formula  symmetry  method  result  experimental value
B3 aluminium arsenide  -  DFT (PBEsol)  crystal density 3.695 g/cm3; average nearest-neighbor distance 2.459 angstrom; cell parameter a 5.680 angstrom; average nearest-neighbor distance at the 4-coordinate As site 2.459 angstrom  density 3.7 g/cm³ (zincblende, 298 K), a = 5.661 Å (zincblende, 298 K)
hexagonal RbSnAs  P6₃mc, #186  optB86b-vdW  crystal density 4.61 g/cm3; formation energy with respect to competing phases -54 meV per atom  -
Ru2ZrSn  Fm-3m  r2SCAN meta-GGA  crystal density 10.28 g/cm3; cohesive energy per atom 6.04 eV atom⁻¹; D(EF) 0.021 per eV per atom  -
rhombohedral Ta₂Cd₆SnC  R3̄m, #166  DFT (PBEsol)  crystal density 10.10 g/cm3; D(EF) 0.38 per eV per atom  -
trigonal LiCu₅I₆  P3m1, #156  r2SCAN+D4  crystal density 5.52 g/cm3; formation energy with respect to competing phases 35 meV per atom  -
simple cubic elemental bismuth  Pm3̄m, #221  r2SCAN meta-GGA  crystal density 10.08 g/cm3; cohesive energy per atom 2.21 eV atom⁻¹; D(EF) 0.535 per eV per atom  Bi (R-3m): density 9750 kg/m³ (at STP), cohesive energy 207.1 kJ/mol (enthalpy of atomization at 298 K)
Li3PdH3  P4/mmm  r2SCAN meta-GGA  crystal density 3.29 g/cm3; formation energy with respect to competing phases 8 meV per atom; cohesive energy per atom 2.72 eV atom⁻¹; D(EF) 0.05 per eV per atom  -
cubic HfCu₂In  Fm3̄m, #225  DFT (PBEsol)  crystal density 11.15 g/cm3; average nearest-neighbor distance 2.730 angstrom; cell parameter a 6.304 angstrom; average nearest-neighbor distance at the 8-coordinate Hf site 2.730 angstrom  a = 6.351 Å (single crystal, single-crystal X-ray diffraction)
trigonal Ba₃ONBr  P3m1, #156  r2SCAN+rVV10  crystal density 5.50 g/cm3; formation energy with respect to competing phases 29 meV per atom; cohesive energy per atom 4.54 eV atom⁻¹  -
orthorhombic Nb₃Si  Pnma, #62  r2SCAN meta-GGA  crystal density 7.48 g/cm3; formation energy with respect to competing phases 72 meV per atom; cohesive energy per atom 6.41 eV atom⁻¹; D(EF) 0.55 per eV per atom  Nb3Si (Ti3P type, P42/n): density 7.52 g/cm³ (from lattice parameters)
monoclinic Si₂H₂Te  P2₁/m, #11  r2SCAN+rVV10  crystal density 2.97 g/cm3; formation energy with respect to competing phases 36 meV per atom; cohesive energy per atom 3.35 eV atom⁻¹  -
monoclinic NaCa₄GaO₆  C2/m, #12  r2SCAN meta-GGA  crystal density 3.82 g/cm3; cohesive energy per atom 5.19 eV atom⁻¹  -